Calculated properties

| Compound | Symmetry | System | experimental value | Method | Remark | Result |
|---|---|---|---|---|---|---|
| trigonal Ta₂VWN₄ | P3m1 | ε_biax = -3.6% in the (0001) plane | - | r²SCAN+rVV10 | - | DOS within ~0.2 eV of EF 0.220 states/eV per atom |
| tetragonal V₂CoNiSi₂ | P4̄m2 | ε_biax = -0.5% in the (001) plane | - | PBEsol | - | DOS within ~0.2 eV of EF 1.074 states/eV per atom; largest local spin magnetic moment μ_spin 0.136 μ_B; total energy per atom referenced to zero strain 0.716 meV per atom; mean in-plane stress (negative in compression) -1.664 GPa |
| orthorhombic TaVSi | Imma | - | - | WC | - | DOS within ~0.2 eV of EF 0.716 states/eV per atom |
| rhombohedral Sc₄Pt₂AuAg | R3̄m | - | - | LDA | - | DOS within ~0.2 eV of EF 0.747 states/eV per atom |
| cubic Ti₃GaC | Pm3̄m | ε_biax = -1.5% in the (001) plane | - | HSE06 | - | DOS within ~0.2 eV of EF 0.436 states/eV per atom; total energy per atom referenced to zero strain 8.419 meV per atom; mean in-plane stress (negative in compression) -6.582 GPa |
| tetragonal Hf₂PdAg₃ | P4mm | - | - | r2SCAN | - | DOS within ~0.2 eV of EF 0.445 states/eV per atom; Drude plasma energy ħω_p averaged over directions 3.208 eV; intraband plasma frequency ωp (E ∥ ab) 3.689 eV; ħω_p,c 1.914 eV; direction-averaged ρλ 19.46 10⁻¹⁶ Ω m²; ab-plane ρ × λ 14.31 10⁻¹⁶ Ω m² |
| tetragonal Sc₄Ge₂O (100) | I4/mmm | 10.3 Å thick film | - | PBEsol | - | DOS within ~0.2 eV of EF 0.985 states/eV per atom |
| cubic CaCu₄In | F4̄3m | - | - | revTPSS | - | DOS within ~0.2 eV of EF 0.467 states/eV per atom |
| tetragonal HfTi₂InC | P4/mmm | - | - | optB88-vdW | - | DOS within ~0.2 eV of EF 0.772 states/eV per atom |
| CrPt | Pmma | on the lattice of VPt | - | r2SCAN | - | DOS within ~0.2 eV of EF 0.834 states/eV per atom; Fermi velocity averaged over the Fermi surface 3.035 10⁵ m/s; G_VRH 108.7 GPa; VRH Young's modulus 278.6 GPa; ν (Hill average) 0.281; isotropic aggregate VP 4.944 km/s |
| Ti₂AlC MAX phase | - | +4.5% equibiaxial strain in (101̄0), other strain components zero | - | r2SCAN | - | DOS within ~0.2 eV of EF 0.334 states/eV per atom; total energy per atom referenced to zero strain 57.85 meV per atom; mean in-plane stress (negative in compression) 13.29 GPa |
| hexagonal Y₃RuZn₃Ge₂ | P6̄2m | - | - | v2-sregTM | - | DOS within ~0.2 eV of EF 0.489 states/eV per atom |
| orthorhombic YAlB | Cmcm | same cell size and shape as YAlC | - | AM05 | - | DOS within ~0.2 eV of EF 0.568 states/eV per atom |
| Zn3GeAl | P63mc | - | - | HSE06 | doubtful: the k-mesh, or the interpolation on it, may be too coarse | DOS within ~0.2 eV of EF 0.300 states/eV per atom |
| monoclinic AuGeSiP₃ | Cm | same cell size and shape as AgGeSiP₃ | - | r2SCAN | - | DOS within ~0.2 eV of EF 0.095 states/eV per atom |
| tetragonal Ca₄Rh₂Au₂CN | I4/mmm | same cell size and shape as Sr₄Rh₂Au₂CN | - | WC | - | DOS within ~0.2 eV of EF 0.304 states/eV per atom |
| fergusonite CeNbO₄ (010) | - | 5.6 Å thick film | - | PBEsol+SOC | - | DOS within ~0.2 eV of EF 1.395 states/eV per atom; largest local spin magnetic moment μ_spin 0.878 μ_B |
| tetragonal La₂AsO₂ | I4/mmm | - | - | r²SCAN+SOC | - | DOS within ~0.2 eV of EF 0.208 states/eV per atom |
| orthorhombic ScNi₂Pt₂Au | Imm2 | ε_biax = +0.8% in the (001) plane | - | r²SCAN+rVV10 | - | DOS within ~0.2 eV of EF 0.718 states/eV per atom; total energy per atom referenced to zero strain 1.633 meV per atom; mean in-plane stress (negative in compression) 2.253 GPa |
| Mo | - | +1.6% equibiaxial strain in (111), other strain components zero | Mo (Im-3m): product of resistivity and mean free path 6.2 10⁻¹⁶ Ω m² (film, 295 K, by Fuchs' model, Fuchs-Sondheimer fit of resistivity against thickness); unstrained Mo (Im-3m): plasma energy 7.2 eV (295 K, Drude fit), plasma energy 7.46 eV (Drude fit by eye to infrared optical constants), plasma energy 7.5 eV | OFR2 | - | DOS within ~0.2 eV of EF 0.616 states/eV per atom; Fermi velocity averaged over the Fermi surface 7.793 10⁵ m/s; Drude plasma energy ħω_p averaged over directions 8.335 eV; intraband plasma frequency ωp (E ∥ ab) 8.340 eV; ħω_p,c 8.324 eV; direction-averaged ρλ 6.303 10⁻¹⁶ Ω m² |
| cubic Mn₂CoGe | F4̄3m | -3% equibiaxial strain in (001), other strain components zero | - | PBEsol | - | DOS within ~0.2 eV of EF 0.777 states/eV per atom; Fermi velocity averaged over the Fermi surface 1.309 10⁵ m/s; spin polarization ratio near the Fermi energy 96.32 %; largest local spin magnetic moment μ_spin 2.462 μ_B; total energy per atom referenced to zero strain 31.99 meV per atom; mean in-plane stress (negative in compression) -16.45 GPa |
| rhombohedral Fe₇Co | R3̄m | - | - | PBEsol | - | DOS within ~0.2 eV of EF 0.878 states/eV per atom; spin polarization ratio near the Fermi energy 34.90 %; largest local spin magnetic moment μ_spin 2.450 μ_B |
| Ir7Al3 | C2/m | - | - | PBEsol | - | DOS within ~0.2 eV of EF 0.532 states/eV per atom |
| orthorhombic NbAsS | Immm | +3% axial strain in the [001] direction | - | r2SCAN | - | DOS within ~0.2 eV of EF 0.739 states/eV per atom; total energy per atom referenced to zero strain 7.140 meV per atom; axial stress under uniaxial loading (tensile positive) 4.501 GPa |